DFT results

| Compound | Space group | System | Theory | Result | measured |
|---|---|---|---|---|---|
| Co5Pt | P-62m | - | r2SCAN | volume-normalized absorption cross section of a small nanosphere in water (400–700 nm) 10 μm²/μm³; volume-normalized absorption cross section of a small nanosphere in water (700–1350 nm) 3.5 μm²/μm³ | - |
| BaCo2AsP | I4mm | - | HSE06 | computed VBM–CBM gap 0.00 eV | - |
| wurtzite AlAs | - | -2.4% uniaxial strain along [0001] | r2SCAN | mean atomic volume 22.5 Å3/atom | unstrained AlAs (F-43m): volume 22.67 Å³/atom (diffraction) |
| Ag5Au4Ga | P-1 | - | r2SCAN | unscreened plasma frequency 6.81 eV; Fermi velocity v_F (rms) 10.6 ×10⁵ m/s; resistivity–mean free path product (ρλ) 11.7 ×10⁻¹⁶ Ω m²; lowest plasma frequency ω_p 6.32 eV; maximum plasma frequency 7.10 eV; resistivity × MFP along the best axis 10.8 ×10⁻¹⁶ Ω m² | - |